Experimental results

composition	unit cell volume (measured) [Å³]
HoNi4B (P6/mmm, Z = 2, 295 K, powder XRD)	148.2
S (P2/c, 32 atoms per cell, diffraction)	823
HfCo (primitive cubic, Pm-3m, 2 atoms per cell, powder, mechanically alloyed)	31.7
Zr (Im-3m, 2 atoms per cell, diffraction)	47.44
Cu2H2Se2O7 (P21/c, 52 atoms per cell, diffraction)	616.3
Y2Pd2O7 (pyrochlore, Fd-3m, Z = 8)	1038
KZnF3 (cubic perovskite, Pm-3m, Z = 1)	66.73
CeNi2Si2 (I4/mmm, Z = 2, polycrystal, Guinier powder X-ray diffraction)	156
HfBe5 (D2d, P6/mmm, Z = 1)	61.28
Mn2GaC (P63/mmc, Z = 2)	91.41
Ba4Co(ReO6)2 (R-3m, hexagonal axes, Z = 3, 295 K, powder X-ray diffraction)	788.1
DyMn6Ge6 (P6/mmm, 13 atoms per cell, diffraction)	191.5